Calculations on a (101̄1)-oriented surface of Ba₂Mg₁₇ [R3̄m] (terminated by half a plane of Mg over BaMg₂) with r2SCAN yield a mean tensile surface stress (τ_11 + τ_22)/2 of 0.2 N/m.

Calculations on Mg₂MnN₂ [C2/m] with r2SCAN yield an elastic stiffness C46 of 6.1 GPa.

Calculations on C10H13Br2N [Fdd2] with r2SCAN+rVV10 yield a N-site V_zz of -11.7 ×10²¹ V/m², a nitrogen electric field gradient (EFG) asymmetry parameter of 0.02, a N quadrupolar coupling constant C_Q (absolute value) of 5.78 MHz, a highest zero-field quadrupole resonance frequency of the N nuclei of 4.36 MHz, a Br-site V_zz of 70.1 ×10²¹ V/m² and a bromine electric field gradient (EFG) asymmetry parameter of 0.01.

Calculations on PaRu₃ [Pm3̄m] with r2SCAN yield a formation energy per atom of -0.37 eV/atom.

Calculations on yttrium pentaphosphide [P2₁/m] with r2SCAN yield a crystallographic density D_x of 3.30 g/cm³ and a cohesive energy (E_coh) of 4.16 eV/atom.

Calculations on the (211) surface of cubic YOF [F-43m] (ending in half a plane of YOF over YOF, from the bulk band edges) with HSE06 yield a surface electron affinity (EA) of -0.10 eV.

Calculations on cubic BN(110) with an orthorhombic LaRh(010) overlayer, coincidence cell 2 with r2SCAN+rVV10 with HSE06 band edges (remark: this method failed a lab check: a barrier's change between two metals on one substrate) yield a Schottky barrier Φ_n of 2.09 eV and a Schottky barrier Φ_p of 3.70 eV.

Experiment gives AgCNS (C2/c) a band gap of 3.4 eV (powder, nanostructure, diffuse reflectance). With DD-RSH-CAM, we obtain for monoclinic AgCNS (sheared by +1.5% between the [010] and [100] axes) a calculated E_g of 4.47 eV.

With LDA, we obtain for CdHg2MgTe4 [I-4] (remark: doubtful: it includes the strain energy of another functional's geometry) a formation energy per atom of -0.36 eV/atom.

Calculations on KSnMoF₆ [P3] with r2SCAN+U shifted to the HSE06 gap yield a direct optical absorption onset E_onset at 1 μm⁻¹ of 4.16 eV, a calculated blueshift of the absorption onset from the bandgap of 0.08 eV, a direct optical absorption onset E_onset at 10 μm⁻¹ of 4.82 eV, a direct absorption coefficient at 589 nm of 0.00 per μm and a maximum theoretical PV efficiency for a 0.5-micrometer-thick absorber (direct absorption only) of 0.0 %.

With r2SCAN, we obtain for LiPaO3 [Pnma] a b-axis hole mass m_h,b of 0.49 m0, a hole effective mass along [001] of 1.8 m0 and an effective mass of holes in the a direction of 3.0 m0.

With r2SCAN, we obtain for FeRh₂S₄ [Fd3̄m] a pressure coefficient of the highest-frequency mode of 3.0 cm-1/GPa, a Grüneisen parameter γ_i of the highest-wavenumber mode of 0.87, a min. Grüneisen γ (modes ≥ 50 cm-1) of -0.2 and a bulk modulus of elasticity of 105 GPa.

With DD-r2SCANH with spin-orbit coupling, we obtain for Ba₂GeS₄ [Pnma] an E_g^dir − E_g (DD-r2SCANH) of 0.00 eV.

With r2SCAN, we obtain for Mn2Ru3Al [Cmmm] a shear modulus of 118 GPa, a Young's modulus of 299 GPa, a Poisson's coefficient ν of 0.26, a crystallographic density D_x of 9.15 g/cm³, a bulk modulus under hydrostatic loading of 212 GPa and an A_U of 0.61.

Calculations on LiLaSn3Te5 [R3m] with r2SCAN yield a formation energy per atom of -0.78 eV/atom.

Calculations on a Hg substitutional on Si (HgSi) in 24R-silicon carbide [R3m] with the study of a defect (r2SCAN, along one configuration coordinate) yield a defect emission linewidth (FWHM) at T = 300 K of 0.33 eV and a defect Huang-Rhys factor S of 2.4.

With r2SCAN with HSE06 band edges, we obtain for an Y substitutional on Ba (YBa) in BaPd(SO₄)₂ [C2/m] (optimal growth conditions for forming the defect) a defect formation energy ΔH_D,q (q = +1, E_F = E_V) of -0.24 eV and a defect formation energy ΔH_D,q (q = 0, E_F = E_V) of 1.41 eV.

With HSE06, we obtain for Si3Ge2Sn [I-4m2] a calculated minimum direct band gap of 0.791 eV.

With r2SCAN+rVV10, we obtain for α-Bi2O2(SeO3) [Aem2] an upper bound on the polarization switching barrier of 50.2 meV per atom, an upper bound on the polar well depth of 50.2 meV per atom, an upper bound on the ideal switching field of 111 MV/cm and an energy of the nonpolar reference structure relative to the polar phase of 50.2 meV per atom.

Calculations on Pd₄Te [P4̄2₁c] with r2SCAN yield an average interband ε₂ between 800 and 2500 nm of 42.

Calculations on a Mo substitutional on Sr (MoSr) (12-fold site) in n = 2 Ruddlesden–Popper Sr₃Ti₂O₇ (with 16.7% molybdenum) with r2SCAN (remark: doubtful: the cell isn't fully relaxed) yield a net spin magnetic moment per cell of 2 Bohr magnetons and a largest local spin magnetic moment μ_spin of 1.392 Bohr magnetons.

With r2SCAN, we obtain for Ca₃Pd₄In₄ [Immm] an interband ε_2 at 0.5 eV of 83, an interband ε_2 at 0.75 eV of 43, an interband ε_2 at 1 eV of 28, an interband ε_2 at 1.25 eV of 32, an interband ε_2 at 1.5 eV of 23 and an interband ε_2 at 2 eV of 12.

With r2SCAN+rVV10, we obtain for Ge₀.₄₇As₀.₁₆Se₀.₃₇ glass (remark: a learned potential made the glass) a harmonic heat capacity at 500 K of 0.324 kJ/(kg K) and a harmonic heat capacity at 600 K of 0.326 kJ/(kg K).

Calculations on electron carriers in NaIn [Fd3̄m] with r2SCAN+SOC (remark: The undoped crystal's own electrons and holes change the coefficient by 10 μV/K or more up to 10²¹ per cm³ at 300 K, up to 10²¹ at 600 K and up to 10²¹ at 900 K, and the second set's often at heavier doping and lower temperature too. Those values hang on the overlap, and on giving electrons and holes the same relaxation time. r2SCAN can close a real gap. HSE06 gives these bands no gap) yield a Seebeck coefficient at 600 K and a carrier concentration of 1e+18 cm⁻³ of -24 uV/K, a Seebeck coefficient at 600 K and a carrier concentration of 1e+19 cm⁻³ of -25 uV/K, a Seebeck coefficient at 600 K and a carrier concentration of 1e+20 cm⁻³ of -27 uV/K and a Seebeck coefficient at 600 K and a carrier concentration of 1e+21 cm⁻³ of -38 uV/K.

With r2SCAN+rVV10, we obtain for Na₃RuBr₇ [Cm] an average atomic basin volume of sodium from Bader analysis of 10.0 Å³, an average atomic basin volume of ruthenium from Bader analysis of 14.1 Å³ and an average atomic basin volume of bromine from Bader analysis of 38.8 Å³.

With r2SCAN, we obtain for Cd₂Hf₇O₁₆ [R3̄] (remark: without LO-TO splitting) a highest phonon wavenumber at q = 0 (without LO–TO splitting) of 787 cm⁻¹.

Calculations on a single tin impurity atom in V₈C₇ [P4₃32] with r2SCAN (remark: it replaces V; with a chemical potential of -1.21 eV for the replaced atom) yield a solution energy relative to the elemental solute of 4.87 eV.

Calculations on a (101)-oriented surface of L10 CoNi (terminated by CoNi over CoNi) with r2SCAN yield a shift of the outer Co atoms toward the vacuum, relative to the slab midplane of -0.06 Å and a shift of the outer Ni atoms toward the vacuum, relative to the slab midplane of -0.03 Å.

Calculations on TiVZn₂ [P4/mmm] with r2SCAN yield an unscreened plasma energy of the conduction electrons of 3.16 eV, a lowest bulk plasmon energy of 15.30 eV, a total solar absorptance of an opaque surface of 43 %, a VLT (10 nm film) of 22 % and an average interband ε₂ between 800 and 2500 nm of 37.

Calculations on BaCa2PtO5 [Immm] with r2SCAN yield an electron effective mass for density of states calculations of 1.1 m0, an effective density of states in the conduction band at 300 K of 2.7e+19 cm^-3, a spacing of the two lowest CBs of 2.21 eV, an effective mass of holes of 1.5 m0, a valence band DOS mass of 4.2 m0 and an effective density of states in the valence band at 300 K of 2.1e+20 cm^-3.

In the lab, NbRh (P4/mmm) at ambient pressure shows a volume of 15.38 Å³/atom (diffraction). With PET-OMat-S (machine-learned potential), we obtain for NbRh [P2/m] (pressurized to 9 GPa) a cell volume per atom of 15.4 Å^3/atom.

Calculations on Ca2Pt3Al [R-3m] with r2SCAN yield a hyperbolic bandwidth of 0.00 eV and an average interband ε₂ between 800 and 2500 nm of 44.